| Formula | Space group | Case | Theory | Result | expt. |
|---|---|---|---|---|---|
| zinc-blende BP | F-43m | -0.8% uniaxial strain along [001] | HSE | calculated minimum direct band gap 4.260 eV; strain energy per atom 0.783 meV atom⁻¹; uniaxial stress (+ tensile, − compressive) -2.706 GPa | BP (F-43m): smallest direct gap = 4.25 eV (film, photo- and electroreflectance) |
| zinc-blende cadmium sulfide | - | shear strain of +6.75% between the [001] and [110] directions | SCAN0 | calculated minimum direct band gap 2.822 eV | unstrained CdS (sphalerite, F-43m): band gap = 2.42 eV (298 K) |
| SrZrWO6 | P312 | - | SCAN | calculated minimum direct band gap 4.026 eV | - |
| Cu2ZnO4 | I41/amd | - | B3LYP+SOC | calculated minimum direct band gap 2.640 eV | - |